DFT results

At the r2SCAN meta-GGA level, BeSi2O5 (No. 37) shows a cell volume per atom of 11.6 Å³/atom. According to r2SCAN meta-GGA, ReSiN2 (No. 166) has a magnetic moment per atom of 0.00 μB per atom. At the r²SCAN+rVV10 level, BaGa2SnTe6 (No. 1) shows a cell volume per atom of 34.9 Å³/atom. Experimentally, unstrained CaC2 (P-1) has a volume of 16.32 Å³/atom (diffraction). At the r2SCAN meta-GGA level, calcium acetylide (CaC2) (No. 139) (+1.6% isotropic strain within the (100) plane) shows a cell volume per atom of 16.4 Å³/atom. According to r²SCAN+rVV10, Ra2CdAs2 (No. 62) has a calculated density of 6.76 g/cc, a decomposition energy ΔEd (compound minus competing phases) of 12 meV/atom and a cohesive energy of 3.18 eV/atom. According to Boltzmann equation in PET-MAD, on a structure that the potential relaxed and DFT didn't, Ca2CuPS (No. 166) (temperature: 300) has a directionally averaged lattice contribution to the thermal conductivity at 300 K (MLFF + BTE) of 6.80 W/mK, an isotopically pure mean κL at 300 K (MLIP, BTE) of 6.97 W/mK, an average phonon linewidth-to-frequency ratio at 300 K from the Boltzmann transport equation with a machine-learned interatomic potential of 1.1 %, an off-diagonal share of the lattice thermal conductivity at 300 K in an MLIP-based BTE calculation of 3 %, a proportion of heat-carrying phonon scattering due to 4-phonon interactions at 300 K (Peierls-Boltzmann equation, machine-learning force field) of 7 % and a Λ50 at 300 K (phonon BTE, MLIP) of 25.6 nm. According to PBEsol+DMFT at 600 K with a fixed double counting, G-phase Nb6Fe16Si7 (No. 225) has a magnetic-ion contribution to the states at the poorer edge of the DMFT gap (0 if there is no gap or a wide band sets it) of 0.0 %. According to r2SCAN meta-GGA, SrIr (No. 62) (spin-paired calculation) has a calculated density of 8.35 g/cc, a cohesive energy of 4.79 eV/atom and a DOS(EF) of 0.40 per eV per atom. At the r2SCAN meta-GGA level, RaLuCuSe3 (P21/m) (remark: the crystal is unstable) shows a reaction energy for release of solid selenium of 0.86 eV per Se atom. At the r²SCAN+D4 level, CuTaTe2Se (No. 62) shows a calculated density of 7.84 g/cc, a decomposition energy ΔEd (compound minus competing phases) of 82 meV/atom and a DOS(EF) of 0.10 per eV per atom. At the DFT (PBE) level, AgF5 (No. 14) shows a calculated density of 3.29 g/cc, a decomposition energy ΔEd (compound minus competing phases) of 62 meV/atom and a cohesive energy of 2.01 eV/atom. According to HSE06 hybrid DFT, Ca3Ge3Te2S4 (No. 164) has a theoretical Eg^dir of 1.29 eV. At the r2SCAN meta-GGA level, KLiSiF6 (No. 149) shows a cell volume per atom of 13.5 Å³/atom. At the r²SCAN+rVV10 level, RuBrCl7 (No. 5) shows a magnetic moment per atom of 0.00 μB per atom. Experimentally, bulk PtGe2 (Pnnm) has a band gap of 0 eV (metallic, no gap). At the DFT (PBEsol) level, the (100) surface of platinum digermanide (PtGe2) (No. 58) (d_slab = 14.4 Å) shows a theoretical energy gap of 0.00 eV. According to rev-vdW-DF2, PtSnNb2Se8 (P3m1) has a theoretical energy gap of 0.00 eV.